fcc Ca (under an applied pressure of 1 GPa) was studied in DFT-PBEsol, where its resistivity ρ at 300 K equals 12.4 uOhm cm. As measured, Ca (Fm-3m) at ambient pressure has a resistivity of 3.43 μΩ cm (293 K).
Within rev-vdW-DF2, B2 IrAl (remark: doubtful) is found to have a near-Fermi-level density of states (DOS, window half-width ≈ 0.2 eV) of 0.285 states/eV per atom.
Within PET-OMAD-S (machine-learned potential), B2 AgCd (under an applied pressure of 3 GPa) is found to have a volume per atom of 17.6 A^3/atom. In the lab, AgCd (Pm-3m) at ambient pressure shows a volume of 18.46 Å³/atom (diffraction).
Within DFT-r2SCAN, BaNb<sub>2</sub>O<sub>6</sub> (space group Amm2) is found to have a volume per atom of 14.4 A^3/atom. Experiment gives BaNb2O6 (P21/c) a volume of 13.86 Å³/atom (diffraction).
Ba<sub>2</sub>Pd<sub>7</sub>Hg<sub>3</sub>O<sub>14</sub> (space group C2/m) (+1.2% uniaxial strain parallel to [001]) was studied in PET-OMAD-S (machine-learned potential), where its volume per atom equals 13.8 A^3/atom. Experiment gives unstrained Ba2Pd7Hg3O14 (C2/m) a volume of 13.79 Å³/atom (diffraction).
Within DFT-r2SCAN, Cs<sub>3</sub>TlV<sub>2</sub>O<sub>6</sub>F<sub>2</sub> (space group P2<sub>1</sub>/m) is found to have a density of 4.69 g/cm^3, an energy relative to competing phases of 17 meV/atom and an E<sub>coh</sub> per atom of 4.78 eV atom⁻¹.
Within DFT-r2SCAN, TiAgAl<sub>2</sub> (space group P-6m2) is found to have a bulk elastic modulus of 114 GPa.
MnF (space group I4/mmm) (transition: Néel) was studied in r2SCAN+U fit to orders, mean field, where its molecular-field Néel point (fit to ordered spin states) equals 585 K.
Within r2SCAN+rVV10, CsAuIBr<sub>2</sub> (space group I4/mmm) is found to have a density of 5.69 g/cm^3, an energy relative to competing phases of 17 meV/atom and an E<sub>coh</sub> per atom of 2.74 eV atom⁻¹.
Cu2MgZrO4 (space group C2/m) was studied in r2SCANh, where its volume per atom equals 12.6 A^3/atom.
AgBa<sub>2</sub>GaO<sub>4</sub> (space group P4/mmm) was studied in DFT-r2SCAN, where its formation energy from the elements equals -2.14 eV atom⁻¹.
delta-YH<sub>2</sub> (space group Fm-3m) was studied in r2SCAN+rVV10, where its smallest principal plasma frequency ħω_p equals 4.77 eV, its total solar absorptance of a smooth, flat surface equals 49 %, its plasmonic quality factor −ε<sub>1</sub>/ε<sub>2</sub> at 633 nm equals 0.00 and its reflectance at 633 nm equals 11 %.
K2NbO3(OH) (space group Pm) was studied in DFT-r2SCAN, where its calculated E<sub>gap</sub> equals 2.40 eV.
Within DFT-PBEsol, Zn<sub>3</sub>NSb (space group Pm-3m) is found to have a calculated E<sub>gap</sub> of 0.00 eV.
B1 LaS ((001) in-plane biaxial strain of -1%) was studied in DFT-PBEsol, where its density equals 5.909 g/cm^3, its average nearest-neighbor distance equals 2.874 angstrom, its min. S–1NN distance equals 2.874 angstrom, its longest S–X distance (X = first-shell neighbor) equals 2.909 angstrom and its out-of-plane strain ε<sub>⊥</sub> for the (001) orientation equals 0.203 %. As measured, unstrained LaS (Fm-3m) has a density of 5.61 g/cm³ (x-ray).
Within r2SCAN+U, averaged at 300 K, wurtzite MnO is found to have an average hole effective mass of 2.54 m_0.